DFT results

- L12 PtNi3: r2SCAN pressure coefficient dω/dp of the highest optical phonon 2.8 cm-1/GPa, Grüneisen constant of the highest-frequency vibration 2.38, minimum mode Grüneisen parameter for frequencies at or above 50 cm-1 2.1, incompressibility 224 GPa
- rhombohedral Bi2GeTe4 (0001) on monoclinic PbTi3O7 (001): r²SCAN+rVV10 work of interfacial separation 0.311 J/m2, shortest nearest-neighbour distance across the interface 3.19 Å, interface dipole barrier -0.199 eV
- beta-Ga2O3 [C2/m], S substitutional on O paired with an O monovacancy (SO–VO): PBE0 binding energy E_b for S_O^{••} + V_O^{••} → (S_O-V_O)^{••••} (> 0 is attractive) -0.33 eV, binding energy E_b for S_O^{×} + V_O^{••} → (S_O-V_O)^{••} (> 0 is attractive) 0.55 eV, binding energy E_b for S_O^{×} + V_O^{×} → (S_O-V_O)^{×} (> 0 is attractive) 0.06 eV
- scheelite-type MoBaO4, conduction electrons: r²SCAN + SOC S (600 K, doping 1e+18 cm⁻³) -803 μV/K, S (600 K, doping 1e+19 cm⁻³) -605 μV/K, S (600 K, doping 1e+20 cm⁻³) -407 μV/K, S (600 K, doping 1e+21 cm⁻³) -215 μV/K
- delafossite GaCuO2 [R-3m], at 5 GPa: MVS calculated band gap 1.67 eV; vs experimental value: GaCuO2 (R-3m) at ambient pressure: band gap 2.55 eV (powder, optical absorption)
- Cr3Cd2O8 [P-1]: r²SCAN+U shifted to the HSE06 gap n at 589 nm along the indicatrix axis 48° from the crystallographic c axis 2.52, principal refractive index at 589 nm (22° from a) 2.97, n (λ = 589 nm, E at 27° to b) 3.59
- Ga5CuO8 [F-43m]: r2SCAN (remark: may be too low, without LO-TO splitting) high-frequency edge of the phonon DOS 698 cm^-1
- AuRh2Ba6 [C2/m]: r2SCAN Re(ε) at 633 nm 0.43, ε″(633 nm) 9.4
- Sn4S5Te3 [Pm], neutral S-on-Te antisite (site 2 of 3), 24-atom cell: r²SCAN+D3(BJ) average nearest-neighbor outward relaxation at the defect site -0.044 Å, maximum host-atom displacement Δr_max 0.099 Å
- K4U3PuO12 [C2/m]: r²SCAN+U number of electrons in occupied 3p states per K atom 6.0, VBM-referenced center of mass of the occupied K 3p partial DOS -12.97 eV, number of electrons in occupied 6d states per U atom 1.6, VBM-referenced center of mass of the occupied U 6d partial DOS -3.92 eV, number of electrons in occupied 5f states per U atom 2.5, VBM-referenced center of mass of the occupied U 5f partial DOS -2.02 eV
- BiZnCa2Sb [Pmmn]: r²SCAN+rVV10 electric field gradient (EFG) V_zz at antimony nuclei 18.9 ×10²¹ V/m², asymmetry parameter of the electric field gradient at Sb 0.36, abs(C_Q) for Sb 248 MHz, highest ν_NQR(Sb) 72.5 MHz
- PdRuY2 [P4/mmm]: r2SCAN superconducting T_c for a Coulomb pseudopotential of 0.10 0.00 K, superconducting T_c for a Coulomb pseudopotential of 0.16 0.00 K